Formula  Space group  System  Functional  Remark  Result  observed
LiZn2Mn3O8  C2/m  -  r²SCAN+U  -  principal EFG component Vzz at the Li site 0.072 ×10²¹ V/m²; (Vxx − Vyy)/Vzz at the Li site 0.72; size of the Li NMR quadrupolar coupling CQ 0.070 MHz; maximum lithium nuclear quadrupole resonance (NQR) frequency 0.038 MHz; principal EFG component Vzz at the Zn site 1.50 ×10²¹ V/m²; (Vxx − Vyy)/Vzz at the Zn site 0.80  -
cubic PbTe(100) covered by hexagonal MoS2(0001)  -  -  r²SCAN+rVV10  -  work of separation (WoS) 0.355 J m⁻²; shortest interatomic distance across the interface 3.55 Å; interface dipole potential step ΔV 0.197 eV  -
C5H4N2O7U  #14  -  r²SCAN+rVV10  -  volume per atom 10.5 Å³/atom  volume = 10.89 Å³/atom (173 K, diffraction)
Co2Zn2SnGe  #38  m/n superlattice, m = 1, n = 1  MACE-MPA-0 (machine-learned potential)  -  isotropic shear modulus μ (Hill approximation) 49.40 GPa; Hill-averaged Young's modulus 129.1 GPa; highest Γ-point phonon frequency of the simulation cell 260.4 1/cm; Poisson's ratio νH in the Hill approximation 0.306; longitudinal acoustic velocity (polycrystalline average) 4.820 km/s; transverse acoustic velocity vT in polycrystalline form 2.546 km/s  -
Sb2S3  #14  ε_biax = +0.8% in the (010) plane  rVV10  -  wavenumber of the lowest-lying optical phonon at the Brillouin zone centre (negative if imaginary) 26.09 1/cm  -
TaCo2B2  #139  -  r2SCAN  -  unscreened Drude ħω_p 5.52 eV; lowest principal unscreened plasma frequency 4.48 eV; energy of the lowest plasmon mode 21.77 eV; plasmonic quality factor −ε1/ε2 at 633 nm 0.08; opaque-surface solar absorptance α_sol 40 %; visible transmittance T_vis at a film thickness of 10 nm 23 %  -
Ga7As6Bi  #119  -  r2SCAN  doubtful: the gap is so narrow that the bands may be crossed or inverted  calculated minimum direct band gap 0.113 eV  -
K2Sr2PuO6  #12  -  r2SCAN  -  n-type DOS effective mass 7.7 m0; NC (300 K) 5.4e+20 cm^-3; energy distance to the next-lowest conduction band with the same spin orientation 0.00 eV; energy of the opposite-spin conduction band minimum above the CBM 0.64 eV; hole effective mass mp* 19 m0; hole density-of-states effective mass 11 m0  -
Nd4N2Te3  #62  -  r²SCAN+rVV10  -  valence-band separation Ev1 − Ev2 0.00 eV  -
Pb2Sn2SSe3  #25  under uniaxial strain of +1.5% in the [010] direction  r2SCAN  -  wavenumber of the lowest-lying optical phonon at the Brillouin zone centre (negative if imaginary) -115.5 1/cm  -
Sb(0001)/InTaO4(010) (wolframite structure) interface  -  -  r²SCAN+rVV10  -  interface spacing 2.38 Å  -
Sr2InSbTe5  #36  -  r²SCAN+rVV10 shifted to the HSE06 gap  -  refractive index in the long-wavelength limit 3.33; high-frequency relative permittivity 11.1; refractive index at 589 nm 5.01; birefringence in the long-wavelength limit 0.402; birefringence at 589 nm 2.561; direct absorption onset at α = 1 μm⁻¹ 1.71 eV  -
CsNa2BSe3  #59  -  r²SCAN+rVV10  -  conduction-band effective mass 1.60 m0  -
NaHgCl3  #62  n-type carriers  HSE06 + SOC  -  absolute Seebeck coefficient S(T = 300 K) at doping level N = 1e+18 cm⁻³ -415 μV K⁻¹; absolute Seebeck coefficient S(T = 300 K) at doping level N = 1e+19 cm⁻³ -224 μV K⁻¹; absolute Seebeck coefficient S(T = 300 K) at doping level N = 1e+20 cm⁻³ -76 μV K⁻¹  -
YAuGa5  #123  -  r2SCAN  -  principal EFG component Vzz at the Y site -0.35 ×10²¹ V/m²; (Vxx − Vyy)/Vzz at the Y site 0.00  -
ZnMnF6  #148  -  r²SCAN+U  -  average Bader charge of Zn 1.59 e; average Bader charge of Mn 2.30 e; average Bader charge of F -0.65 e  -